DFT results

Crystal; Symmetry; System; Method; Atomic volume [Å^3/atom]; measured
NiGe (nickel germanide); P4/nmm, no. 129; -3% biaxial strain in the (110) plane; HSE06; 12.3; unstrained NiGe (Pnma): volume = 13.40 Å³/atom (diffraction)
TaRuP (tantalum ruthenium phosphide); Pnma, no. 62; -; r²SCAN; 14.0; -